Compound & Symmetry & System & Theory & Remark & Highest optical phonon frequency at Γ [cm^-1] & expt. \\
\hline
cubic BAs & F$\bar{4}$3m & uniaxial strain ∥ [001]: +3%, transverse dimensions constant & PET-MAD-S 1.6 (machine-learned potential) & without LO-TO splitting & 655 & unstrained BAs (zinc blende, F-43m): highest zone-centre phonon 697.7 cm⁻¹ (single crystal, Raman spectroscopy) \\
CdZnTe2 & R3m & - & r2SCAN+rVV10 & without LO-TO splitting & 176 & - \\
NiGeP$_3$ & Cc & - & PET-OMat-S (machine-learned potential) & without LO-TO splitting & 462 & - \\
intermetallic LaZnAl$_2$Sn & I4mm & - & PET-OMAD-S (machine-learned potential) & without LO-TO splitting & 271 & - \\